Simulation summary

As1 Fe4 Ge3 [#6]
functional: DFT (r2SCAN)
cell volume per atom: 13.8 Å³/atom

Au1 In2 [#123]
functional: DFT (r2SCAN)
cell volume per atom: 23.2 Å³/atom
observed: Au1 In2 (Fm-3m): volume 22.91 Å³/atom (diffraction)

MoMnSb2 [P21/m]
functional: DFT (r2SCAN)
cell volume per atom: 20.3 Å³/atom

Sc5Sb3S [P63/mcm]
functional: DFT (r2SCAN)
cell volume per atom: 21.3 Å³/atom

antiperovskite Sc3InN [#221], uniaxial strain ε = -1% along [111]
functional: hybrid DFT (HSE06)
cell volume per atom: 17.5 Å³/atom
observed: unstrained Sc3InN (Pm-3m): volume 17.60 Å³/atom (diffraction)

Al2 Mo1 Rh3 [#123], uniaxial strain ε = +0.75% along [001]
functional: DFT (r2SCAN)
cell volume per atom: 13.7 Å³/atom

Be2 Mg2 S3 Te1 [#47]
functional: TM
cell volume per atom: 16.8 Å³/atom

tetrachlorosilane [#121]
functional: rVV10
cell volume per atom: 27.3 Å³/atom

TaNbCrFe [P4mm]
functional: DFT (r2SCAN)
cell volume per atom: 14.6 Å³/atom

Rh6 Sb1 Zn5 [#71]
functional: DFT (r2SCAN)
cell volume per atom: 13.8 Å³/atom

Cu1 In1 Pd1 Ti1 [#216]
functional: DFT (r2SCAN)
cell volume per atom: 15.7 Å³/atom

titanium trisulfide [#11]
functional: rev-vdW-DF2
cell volume per atom: 18.3 Å³/atom
observed: volume 18.12 Å³/atom (293 K, diffraction)

Co2 Ni4 Pd1 Se12 [#12]
functional: r2SCAN+rVV10
cell volume per atom: 18.6 Å³/atom

Sc1 Te1 Zn1 [#166]
functional: r2SCAN+rVV10
cell volume per atom: 25.5 Å³/atom

Ca4 In1 Mg6 Zn3 [#1]
functional: DFT (PBEsol)
cell volume per atom: 24.4 Å³/atom

In1 Ir1 O4 [#14]
functional: DFT (r2SCAN)
cell volume per atom: 11.8 Å³/atom